{"formula": "Al2Fe9La", "sg": "No. 127", "xc": "r2SCAN meta-GGA", "volume [Å³/atom]": 14.4}
{"formula": "Al2PtCoFe2Ti2", "sg": "No. 115", "xc": "r2SCAN meta-GGA", "volume [Å³/atom]": 13.0}
{"formula": "YbCd", "sg": "Pm-3m", "xc": "r2SCAN meta-GGA", "volume [Å³/atom]": 26.2}
{"formula": "NaLiZn2F6", "sg": "C2/c", "xc": "r2SCAN meta-GGA", "volume [Å³/atom]": 13.6}
{"formula": "zinc-blende CdTe", "sg": "F-43m", "xc": "r2SCAN meta-GGA", "volume [Å³/atom]": 35.3, "expt.": "volume = 34.01 Å³/atom (diffraction)"}
{"formula": "half-Heusler titanium cobalt antimonide", "sg": "No. 216", "xc": "r2SCAN meta-GGA", "volume [Å³/atom]": 16.7}
{"formula": "Sr2PtAu", "sg": "P4/mmm", "xc": "TM", "volume [Å³/atom]": 25.6}
{"formula": "NiSO4·H2O", "sg": "C2/c", "xc": "revTPSS", "volume [Å³/atom]": 9.7, "expt.": "volume = 9.49 Å³/atom (113 K, diffraction)"}
{"formula": "RuCoMg2La6", "sg": "No. 225", "xc": "r2SCAN meta-GGA", "volume [Å³/atom]": 32.4}
{"formula": "Pd2SrAsP3", "sg": "No. 44", "case": "+1.6% (010) biaxial strain", "xc": "mBEEF", "volume [Å³/atom]": 20.4}
{"formula": "SnSi5C6", "sg": "No. 146", "xc": "r2SCAN meta-GGA", "volume [Å³/atom]": 11.2}
{"formula": "Co2FeScC", "sg": "No. 123", "xc": "DFT (PBEsol)", "volume [Å³/atom]": 10.7}
{"formula": "Sc2Rh4GaGe", "sg": "P4/mmm", "xc": "r2SCAN meta-GGA", "volume [Å³/atom]": 14.8}
{"formula": "Al2AgLiNa4F12", "sg": "No. 146", "xc": "r2SCAN meta-GGA", "volume [Å³/atom]": 11.4}
{"formula": "MnVP2O8F2", "sg": "No. 2", "xc": "r²SCAN+U", "volume [Å³/atom]": 11.9}
{"formula": "Rb3FrI4", "sg": "No. 65", "xc": "r2SCAN meta-GGA", "volume [Å³/atom]": 53.7}
{"formula": "Si5Ge6C", "sg": "No. 156", "case": "-1.5% [0001] uniaxial strain", "xc": "PET-OMat-S (machine-learned potential)", "volume [Å³/atom]": 20.2}
{"formula": "β-tin", "sg": "No. 141", "case": "+0.5% [100] uniaxial strain", "xc": "DFT (PBEsol)", "volume [Å³/atom]": 26.9, "expt.": "unstrained Sn (I41/amd): volume = 27.05 Å³/atom (diffraction)"}
{"formula": "TiWC2", "sg": "R3m", "xc": "r2SCAN meta-GGA", "volume [Å³/atom]": 10.2}
{"formula": "karrooite (magnesium dititanate)", "xc": "r2SCAN meta-GGA", "volume [Å³/atom]": 11.3, "expt.": "volume = 11.37 Å³/atom (diffraction)"}
{"formula": "AuTiSc2C", "sg": "No. 123", "case": "at 4 GPa", "xc": "DFT (PBEsol)", "volume [Å³/atom]": 15.8}
{"formula": "AgLaTe", "sg": "No. 129", "case": "+1.5% [100] uniaxial strain", "xc": "r²SCAN+SOC", "volume [Å³/atom]": 29.8}
{"formula": "La6IrSe3S2", "sg": "C2/m", "xc": "r²SCAN+rVV10", "volume [Å³/atom]": 27.1}
{"formula": "Sc2Se2Te", "sg": "No. 71", "case": "+0.5% (001) biaxial strain", "xc": "DFT-LDA", "volume [Å³/atom]": 25.2}